DFT results

We ran r2SCAN+rVV10 on C11H16N3O8P in P-1 and found that its CBM effective mass is 25.00 m_e. We ran r2SCAN on Na2Zn2Si2O7 in Ama2, no. 40 and found that its upper limit of the phonon spectrum is 1046 cm^-1, its highest Γ-point LO phonon wavenumber is 1046 cm^-1, its arithmetic mean of the phonon frequencies is 413 cm^-1, its Debye temperature from the first moment of the phonon density of states is 793 K, its widest gap in the phonon density of states is 126 cm^-1 and its vibrational energy at 0 K is 76.8 meV atom⁻¹. We ran PBE0 on orthorhombic LaFeO3 in Pnma and found that its formation energy per atom is -2.76 eV atom⁻¹. Experiment gives LaFeO3 (Pnma) a formation enthalpy of -1374 kJ/mol (298 K). When YAuSnSeS2 in Cmcm is calculated with r2SCAN+rVV10, the distance between the nearest gold and sulfur atoms is 2.35 Å, the distance between the nearest yttrium and sulfur atoms is 2.76 Å, the distance between the nearest yttrium and selenium atoms is 2.77 Å and the distance between the nearest tin and selenium atoms is 2.78 Å. We ran r2SCAN+rVV10 on amorphous As32In5Se63 (remark: a learned potential made the glass; this method failed its lab check; its conductivities tend to be low) and found that its thermal conductivity at room temperature from Allen-Feldman theory is 0.152 W/mK and its thermal diffusivity at room temperature is 0.112 mm²/s. When Ag2AlGaO4 in P-6m2, no. 187 (2 + 2 superlattice) is calculated with PBEsol, the V/N is 11.4 Å^3/atom. When SrCaCd in P4/nmm is calculated with PET-MAD-S 1.6 (machine-learned potential), the lowest zone-center optical phonon frequency (negative if imaginary) is 58.20 cm^-1. When Cs2AgCrBr6 in Fm-3m, no. 225 is calculated with r2SCAN+U+rVV10, the absolute value of the nuclear quadrupole coupling constant of bromine is 246 MHz and the highest NQR transition frequency for Br is 123 MHz. We ran r2SCAN on Ga2B5N6P in R3m (-1% biaxial strain in the (0001) plane) and found that its calculated energy band gap is 0.00 eV. We ran r2SCAN on platinum monoboride in I4/mmm, no. 139 and found that its g(EF) is 0.087 per eV per atom. We ran r2SCAN on a self-trapped hole polaron in AgMoO2(PO4) in P21/c, no. 14 and found that its energy gain of the trapped state over the delocalized state is 0.62 eV, its level energy relative to the VBM (E − E_VBM) is 1.38 eV, its distortion energy E_dist is 0.76 eV and its hopping barrier is 0.28 eV. When PN2F5 in P1, no. 1 (at 3 GPa) is calculated with SevenNet-l3i5+D3(BJ) (machine-learned potential) (remark: doubtful: it relaxed to a cell whose proportions differ from the given one's by over 8%; without LO-TO splitting), the top zone-centre optical mode is 2315 cm^-1. We ran r2SCAN on Li2WO3(TeO3) in P21/c (at 300 K) and found that its frequency at which the normalised accumulated lattice thermal conductivity reaches 50% is 43 cm^-1 and its frequency at which the normalised accumulated lattice thermal conductivity reaches 90% is 117 cm^-1. We ran PBEsol on GaAl2N3 in I-4m2, no. 119 (-3% biaxial strain in the (001) plane) and found that its V/N is 10.5 Å^3/atom. We ran HSE06 on NH4PO2N2H4 in P21/c, no. 14 and found that its calculated smallest direct band-gap energy Eg,dir is 6.35 eV and its calculated Eg^SOC is 6.35 eV. When Ti2Ru6B in Fm-3m, no. 225 is calculated with PBEsol, the density of states within about 0.2 eV of the Fermi energy is 1.171 states/eV per atom, the Voigt–Reuss–Hill shear modulus is 112.8 GPa, the Hill Young's modulus EH is 297.4 GPa, the second-order elastic constant C11 is 400.6 GPa, the second-order elastic constant C12 is 208.2 GPa and the second-order elastic constant C44 is 125.5 GPa.